CaPt4Ga2 [P42/mnm] by r²SCAN → bare intraband plasma frequency ħω_p 5.09 eV, minimum unscreened plasma energy over polarizations 3.85 eV, energy of the lowest plasmon mode 13.72 eV, solar absorptance of an opaque sample 41 %, daylight transmittance of a 10 nm film 21 %, spectral width of the hyperbolic regime 0.00 eV
KPt2S3 [#166], Pt vacancy defect, Wyckoff position 9e at (0.5, 0, 0) by r2SCAN with HSE06 band edges (remark: further charges may be stable) → (+/2+) defect level above the top of the valence band 0.37 eV, (+/2+) defect level below the bottom of the conduction band 1.74 eV, (0/+) defect level above the top of the valence band 0.58 eV, (0/+) defect level below the bottom of the conduction band 1.53 eV
FrMgPO4·6H2O [F-43m] by HSE06 → calculated bandgap 6.29 eV
Ce2Cs2PuS6 [#12] by r2SCAN+rVV10 → calculated band gap Eg of the nonmetallic spin channel 2.68 eV
film of Pbca HfO2(010) on P-4m2 Si3Ge(112) [diamond structure (110)] by r2SCAN+rVV10 → work of separation per unit area 2.01 J m⁻², shortest interatomic distance across the interface 1.73 Å, interface dipole Δ -1.11 eV
AuNbO8P2 [#12], conduction-band electrons by r2SCAN with spin–orbit coupling → thermopower at 600 K for a doping level of 1e+18 cm⁻³ -687 μV/K, thermopower at 600 K for a doping level of 1e+19 cm⁻³ -489 μV/K, thermopower at 600 K for a doping level of 1e+20 cm⁻³ -297 μV/K, thermopower at 600 K for a doping level of 1e+21 cm⁻³ -152 μV/K
lithium niobate-type magnesium metatitanate by r²SCAN → modulus of rigidity (G) 89.7 GPa, elastic modulus (E) 230 GPa, Poisson ratio 0.28, calculated density 3.92 g/cm³, bulk modulus (K) 174 GPa, universal anisotropy factor AU 0.39 [observed: MgTiO3 (R-3): bulk modulus = 161 GPa (single crystal, high-pressure single-crystal X-ray diffraction); MgTiO3 (hexagonal, R-3): density = 3.91 g/cm³]
Sr3Pt4As4 [Pmmm] by r²SCAN → ε1 at 633 nm -0.50, imaginary part of the dielectric function at 633 nm 11